Compound & Symmetry & Case & Theory & Remark & Result & measured \\
\hline
Mg2Pb2ZnSe5 & Imm2, orthorhombic & - & PET-MAD-S 1.6 (machine-learned potential) & without LO-TO splitting & highest-frequency Γ mode without LO–TO splitting 318 cm⁻¹ & - \\
Pt2Cu3Ga & C2/c, monoclinic & - & r²SCAN & - & maximum ρλ over the transport axes 17.3 ×10⁻¹⁶ Ω m² & - \\
rutile GeO2 & P42/mnm & As on Ge's site next to a vacancy of Ge & HSE06 & As_Ge–v_Ge can rearrange into a lower defect; v_Ge can rearrange into a lower defect & complex binding energy for EF at midgap (positive means attraction) 1.72 eV & - \\
YPd2O4 & I4_1/a, tetragonal & - & r²SCAN & - & average phonon frequency of the Y atoms 173 cm⁻¹; average phonon frequency of the Pd atoms 208 cm⁻¹; average phonon frequency of the O atoms 461 cm⁻¹ & - \\
cubic double perovskite Pb2ScNbO6 & - & - & HSE06 & - & computed direct gap Eg,dir 3.666 eV; harmonic mean of the directional hole effective masses 0.453 m_e & Pb2ScNbO6 (alloy, Pm-3m): band gap 3.2 eV (optical absorption edge) \\
Ca0.5Pb0.5Hf0.25Sn0.75O3/KxNa1−xNbO3 (x = 0.5) heterojunction grown on NdScO3(001) & - & - & a dielectric-dependent hybrid + SOC & - & barrier height for holes going from Ca0.5Pb0.5Hf0.25Sn0.75O3 to K0.5Na0.5NbO3 0.614 eV; computed Eg(Ca0.5Pb0.5Hf0.25Sn0.75O3) 4.164 eV; computed Eg(K0.5Na0.5NbO3) 2.911 eV & - \\
C7H8O2Te & P-1, triclinic & ε_[010] = +0.75%, uniaxial & rev-vdW-DF2 & - & computed electronic band gap 2.12 eV & - \\
CdAlSbTe & R3m, rhombohedral & - & HSEsol & - & computed minimum direct energy gap 1.81 eV; computed SOC-corrected band gap 1.54 eV; crystal density 5.20 g/cm³; E_hull (compound itself excluded from the hull) 15 meV/atom & - \\
ordered Mg0.5Hg0.5S & P-4m2, tetragonal & uniaxial strain ∥ [100]: -3%, transverse dimensions constant & r²SCAN & - & frequency of the lowest Γ-point optical mode (negative values denote imaginary frequencies) 44.70 cm⁻¹ & - \\
LaIrZn & P-6m2, hexagonal & - & r²SCAN & - & lattice parameter a 4.335 Å; lattice parameter c 4.049 Å; crystal density 9.992 g/cm³; mean nearest-neighbour distance 2.741 Å & - \\
La2Mg16Al & R3m & - & r²SCAN & - & maximum ρλ over the transport axes 36.7 ×10⁻¹⁶ Ω m² & - \\
ZnPd2In & Fm-3m, cubic & - & LDA & - & formation energy -0.53 eV per atom & - \\
Na2AgCrBr6 & R3, rhombohedral & - & r2SCAN+U+rVV10 & - & electron DOS effective mass 2.2 m_e; effective density of states for electrons at room temperature 8.1e+19 cm⁻³; splitting between the lowest CB and the next like-spin CB 0.44 eV; E_CBM(opposite spin) − E_CBM 1.44 eV; hole effective mass mh* 2.0 m_e; hole density-of-states effective mass 3.3 m_e & - \\
a-N47Mo36Si17 & - & - & r²SCAN & a learned potential made the glass & volumetric mass density 6.50 g/cm³ & - \\
ordered Mg0.5Hg0.5Te & P-4m2, tetragonal & - & r2SCAN + SOC & The undoped crystal's own electrons and holes change the coefficient by 10 μV/K or more up to 10¹⁸ per cm³ at 900 K, and the second set's often at heavier doping and lower temperature too. Those values hang on the gap, and on giving electrons and holes the same relaxation time. r2SCAN usually makes a gap too narrow. HSE06 gives these bands a gap of 1.13 eV & S_undoped(600 K) -488 uV/K; S_undoped(900 K) -324 uV/K & - \\
LaSe/AlGaN2(000-1) metal-semiconductor junction & - & - & r2SCAN with HSE06 band edges & this method failed its lab check & Schottky barrier to the conduction band 2.53 eV; Schottky barrier to the valence band 1.66 eV & - \\
MnFe2(PO4)3 & C2/c, monoclinic & - & r2SCAN+U & - & Pugh ratio (K/G) 2.40; longitudinal sound velocity 7.21 km/s; vt 3.73 km/s; Debye sound velocity vD 4.18 km/s; ΘD 545 K; theoretical minimum κL 1.6 W/(m K) & - \\
BAl3PSb3 & R3m, rhombohedral & - & r²SCAN & - & atomic volume 25.1 Å³ per atom & - \\
ScSiSe3 & R-3, rhombohedral & n-type carriers & r2SCAN + SOC & - & S (600 K, doping 1e+18 cm⁻³) -699 uV/K; S (600 K, doping 1e+19 cm⁻³) -500 uV/K; S (600 K, doping 1e+20 cm⁻³) -303 uV/K; S (600 K, doping 1e+21 cm⁻³) -117 uV/K & - \\
KYP4O12 & P21 & - & r²SCAN & signs depend on the cell's orientation & piezoelectric strain coefficient d34 -3.4 pC/N; piezoelectric strain coefficient d36 -2.0 pC/N & - \\
RbAgZrBr6 & P-31c, trigonal & - & r2SCAN+rVV10 shifted to the HSE06 gap & - & refractive index at 589 nm (E ⊥ c) 1.98; refractive index nc at 589 nm 1.92 & - \\
Cd2Pb & Fm-3m & - & PET-OMat-S (machine-learned potential) & without LO-TO splitting & highest-frequency Γ mode without LO–TO splitting 60 cm⁻¹ & - \\
Ca2MnNbO6 & P2_1/c, monoclinic & - & r2SCAN+U shifted to the HSE06 gap & - & refractive index extrapolated to infinite wavelength 2.20; optical dielectric constant 4.83; n at 589 nm 2.35; birefringence in the long-wavelength limit 0.069; birefringence Δn at 589 nm 0.156; lowest photon energy with direct absorption coefficient α_dir ≥ 1 μm⁻¹ 2.35 eV & - \\
UPt & Cmcm, orthorhombic & - & r²SCAN & - & max. atomic-sphere spin moment ms 2.29 μB; ΔE (lowest non-altermagnetic order minus lowest altermagnetic order) -27 meV per magnetic atom & - \\